Computed values

- GeSi₂As₃ (space group C2/m), holes: r2SCAN + SOC (remark: The undoped crystal's own electrons and holes change the coefficient by 10 μV/K or more up to 10¹⁸ per cm³ at 900 K, and the second set's often at heavier doping and lower temperature too. Those values hang on the gap, and on giving electrons and holes the same relaxation time. r2SCAN usually makes a gap too narrow. HSE06 gives these bands a gap of 1.24 eV) (S²σ/τ)_max at room temperature 9.9 ×10¹⁰ W/(m K² s), (S²σ/τ)_max at T = 600 K 17 ×10¹⁰ W/(m K² s), (S²σ/τ)_max at T = 900 K 24 ×10¹⁰ W/(m K² s)
- monoclinic gallium oxide, defect pair of Ca on the Ga site and a vacancy on the Ga sublattice: DFT-r2SCAN (remark: Ca_Ga–v_Ga can rearrange into a lower defect; v_Ga can rearrange into a lower defect) pairing energy (positive means attraction) for (Ca(Ga)–V(Ga)) (q = -1) from Ca(Ga) (q = -1) + V(Ga) (q = 0) 1.19 eV
- PuRh2Si2 (space group I4/mmm): rVV10 (remark: not the ground state) magnetic moment 1.1 μB per atom
- MgZr₂Ir₃ (space group P4/mmm): DFT-r2SCAN N(EF) including spin-orbit coupling 0.52 per eV per atom, atomisation energy per atom including spin-orbit effects 6.12 eV atom⁻¹
- rhombohedral samarium: vdW-DF-cx average volume per atom 32 A^3/atom [expt.: volume = 33.12 Å³/atom (diffraction)]
- TiNb₃Sn₂B₂ (space group P3m1): DFT-r2SCAN Ti 3d PDOS at EF (states/eV/Ti atom) 0.81, Nb 4d PDOS at EF (states/eV/Nb atom) 0.76, Sn 5s PDOS at EF (states/eV/Sn atom) 0.016, Sn 5p PDOS at EF (states/eV/Sn atom) 0.22, B 2p PDOS at EF (states/eV/B atom) 0.075
- Ga₃VO₇ (space group R3m), biaxial ε∥ = -1%, (11-20) plane: DFT-r2SCAN lowest zone-centre optic mode frequency (negative when imaginary) 29.42 cm-1, direction-averaged optical dielectric constant 3.876, isotropically averaged refractive index n(λ → ∞) 1.969
- Ba₂InGaBi₂ (space group Pm): DFT-HSE06 (remark: doubtful: it includes the strain energy of another functional's geometry) alloy formation enthalpy from the P3m1 parent compounds BaGaBi and BaInBi 4.731 meV/atom
- hexagonal rhenium diboride (space group P6₃/mmc): DFT-r2SCAN shear modulus G 292 GPa, E 686 GPa [expt.: shear modulus = 276 GPa (polycrystal, 300 K, resonant ultrasound spectroscopy), Young's modulus = 661 GPa (hexagonal ReB2 type, 295 K, resonant ultrasound spectroscopy)]
- Ca2Ge7O16 (space group P-4b2), Ge on Ca's site, in the growth that favours it most: r2SCAN with HSE06 band edges (remark: further charges may be stable) charge-state +2 formation energy (EF at the VB maximum) -2.74 eV, charge-state +1 formation energy (EF at the VB maximum) -0.60 eV, charge-state 0 formation energy (EF at the VB maximum) 1.57 eV
- Rb₃Ba₂US₆ (space group C2/m): r2SCAN+rVV10 closest U–S contact distance 2.66 angstrom, closest Ba–S contact distance 3.13 angstrom, closest Rb–S contact distance 3.27 angstrom
- In₂AlN₃ (space group Cmc2₁): DFT-r2SCAN elastic modulus c44 72.0 GPa, elastic modulus c55 69.9 GPa, elastic modulus c66 77.0 GPa
- Sc₂Si (space group P-62m): DFT-r2SCAN average Sc Bader charge 1.31 e, average Si Bader charge -2.61 e
- Sr₂GeS₄ (space group Ama2): r2SCAN+rVV10 ΔE_hull 0.0 meV/atom, atomization energy per atom 4.55 eV atom⁻¹, density 3.51 g/cm³ [expt.: Sr2GeS4 (monoclinic, P21/m): density = 3.51 g/cm³]
- Ba3Ga2TiO8 (space group P-3m1): DFT-r2SCAN average atomic basin volume of barium from Bader analysis 22.8 Å3, average atomic basin volume of gallium from Bader analysis 8.7 Å3, average atomic basin volume of titanium from Bader analysis 6.9 Å3, average atomic basin volume of oxygen from Bader analysis 14.4 Å3
- PtCOI2 (space group C2/c): r2SCAN+rVV10 closest C–O contact distance 1.14 angstrom, closest Pt–C contact distance 1.85 angstrom, closest Pt–I contact distance 2.63 angstrom
- Mn4(PO4)3 (space group Cc): r2SCAN+U enthalpy of formation -2.4 eV atom⁻¹
- Ni2PtZn (space group P4/mmm): DFT-r2SCAN DOS at the Fermi level 0.63 per eV per atom
- RbAuC2 (space group P4/mmm): DFT-r2SCAN elastic modulus c11 26.3 GPa, elastic modulus c12 15.3 GPa, elastic modulus c13 0.5 GPa, elastic modulus c33 390 GPa, elastic modulus c44 1.0 GPa, elastic modulus c66 15.6 GPa
- Sc₂Te₂S (space group P2₁/m): r2SCAN+rVV10 density 4.76 g/cm³, energy above the convex hull of competing phases 67 meV/atom, atomization energy per atom 4.94 eV atom⁻¹, Fermi-level density of states 0.02 per eV per atom
- Au₂Ge₃ (space group P6₃/mmc): DFT-r2SCAN CIELAB lightness L* 89, CIELAB a* 0.00, b* (CIELAB color) 3, chroma in the CIE L*a*b* colour space 3
- Y5Ru2Sn (space group I4/mcm): DFT-r2SCAN product of resistivity and electron mean free path along the least favourable axis 29.0 ×10⁻¹⁶ Ω m², current spin polarization -6 %
- SmIr₂Ge₂ (space group P4/nmm): DFT-r2SCAN elastic modulus c11 239 GPa, elastic modulus c12 138 GPa, elastic modulus c13 136 GPa, elastic modulus c33 259 GPa, elastic modulus c44 61.2 GPa, elastic modulus c66 52.8 GPa
- cesium oxalate (Cs₂C₂O₄) (space group P2₁/c), self-trapped hole: DFT-r2SCAN trapping energy 1.31 eV, height of the level above the top of the valence band 3.02 eV, strain energy of the distorted lattice 1.71 eV, barrier height for site-to-site hopping 0.53 eV
- Tc₃NiP₄ (space group Pm): DFT-r2SCAN Tc 4d electron count per atom (filled states) 6.2, technetium 4d band centre (filled states only, Fermi level at zero) -3.19 eV, Ni 3d electron count per atom (filled states) 8.8, nickel 3d band centre (filled states only, Fermi level at zero) -2.69 eV, P 3p electron count per atom (filled states) 3.4, phosphorus 3p band centre (filled states only, Fermi level at zero) -5.14 eV
- Zr₄CP₂N (space group P-3m1): DFT-r2SCAN Zr 4d PDOS at EF (states/eV/Zr atom) 0.63, C 2p PDOS at EF (states/eV/C atom) 0.089, P 3p PDOS at EF (states/eV/P atom) 0.12, N 2p PDOS at EF (states/eV/N atom) 0.046
- CuZn2AlS4 (space group I-42m): PET-MAD-S 1.6 (machine-learned potential) C44 46.15 GPa, Poisson's ratio (Hill) 0.313, longitudinal acoustic velocity (polycrystalline average) 5.610 km/s, shear sound speed (polycrystalline) 2.928 km/s, Debye characteristic temperature from elastic data 365.6 K
- YGa₂ (0001) [P6/mmm] on a HfO₂ (100) [Pca2₁] substrate: r2SCAN+rVV10 (remark: this method failed a lab check: work of separation) work of separation W_sep 2.19 J/m^2
- a-Si₇₄H₂₆ (at.%, mass density 2.272 g cm⁻³): r2SCAN+rVV10 (remark: a learned potential made the glass) harmonic lattice specific heat CV at 100 K 0.308 kJ/(kg K), harmonic lattice specific heat CV at 150 K 0.477 kJ/(kg K), harmonic lattice specific heat CV at 200 K 0.619 kJ/(kg K), harmonic lattice specific heat CV at 250 K 0.727 kJ/(kg K), harmonic lattice specific heat CV at room temperature 0.806 kJ/(kg K), harmonic lattice specific heat CV at 400 K 0.908 kJ/(kg K)
- Co16SnSi15 (space group R3): DFT-r2SCAN density 7.10 g/cm³, energy above the convex hull of competing phases 52 meV/atom, atomization energy per atom 5.05 eV atom⁻¹, Fermi-level density of states 0.17 per eV per atom
- UCoGe (space group P63/mmc): DFT-r2SCAN (remark: metallic, and in good metals electrons carry most of the heat) B/G 2.10, longitudinal speed of sound 3.94 km/s, sound velocity vT (shear mode) 2.13 km/s, Debye-averaged speed of sound 2.38 km/s, TD 270 K, κph,min 0.66 W/m-K
- NiPt3 (space group P4/mmm): DFT-r2SCAN average volume per atom 14 A^3/atom